compound	space group	case	expt.	theory	calculated bandgap energy [eV]
ordered In$_{0.8}$Ga$_{0.2}$As	Imm2	with the lattice vectors of In$_{4}$GaP$_{5}$	In0.8Ga0.2As (alloy, zinc blende, F-43m): band gap 0.52 eV (film, 300 K, photoluminescence)	optB88-vdW	0.28
C$_{16}$H$_{16}$O$_{4}$S	P$\bar{1}$	-	-	DFT-HSE06	2.85
CeKPb$_{2}$Se$_{4}$	P2/m	-	-	DFT-HSE06	1.83
AuCuGa$_{2}$Se$_{4}$	I$\bar{4}$	-	-	DFT-HSE06	0.86
F$_{4}$LiV	P2/c	-	-	r2SCAN+U	1.85
CdCs$_{2}$Te$_{2}$	Ibam	-	-	DFT-HSE06	2.84
As$_{2}$Ge$_{3}$P	C2/m	-	-	HSE12s	0.95
BaCl$_{5}$La	C2/c	-	-	GW (G₀W₀@HSE06)	6.95
AuTi$_{3}$	P4/mmm	with the lattice vectors of Zr$_{3}$Au	unstrained AuTi3 (A15, Pm-3n): band gap 0 eV (a metal, no gap)	DFT-HSE06	0.00
EuO$_{2}$S$_{2}$SrZn$_{2}$	P3m1	-	-	DFT-HSE06	0.98
MgCd3S4	R3m	-1.5% biaxial strain in the (10-10) plane	-	mBEEF	2.19
AuLiS$_{2}$Sr	P2/c	-	-	DFT-HSE06	3.00
Cu2ZnSnS4	I-4	on the r2SCAN structure	-	r2SCAN's gap plus its shift to 300 K, by r2SCAN's harmonic phonons, and in part a learned potential's expansion of a structure that it relaxed and DFT didn't	0.38
Co$_{2}$Gd$_{2}$GeSi$_{5}$	Amm2	-	-	HISS	0.00
CdBr2	-	sheet, +1% uniaxial strain in its plane, at right angles to a shortest lattice vector	-	DFT-HSE06	4.26
NaSn2VCl8	P2/m	-	-	DFT-HSE06	2.07
CdHgMgS$_{3}$	C222	-	-	DFT-HSE06	2.09
ordered Zr$_{0.5}$Ti$_{0.5}$N	R$\bar{3}$m	-	-	DFT-HSE06	0.00
Pd5Pt3SiAs15	R3	-	-	DFT-r2SCAN	0.00
F$_{5}$O$_{2}$Ru	Immm	-	-	DFT-HSE06	0.08
GaPdTa	I4mm	-	-	DFT-HSE06	0.00
ordered YTe$_{0.5}$S$_{0.5}$	R3m	(11$\bar{2}$0)-oriented surface, slab thickness = 9.9 Å	-	DFT-PBEsol	0.00
K2AgPbF8	P-1	-	-	DFT-HSE06	2.78
ZnPo	P63mc	-	-	DFT-HSE06	0.54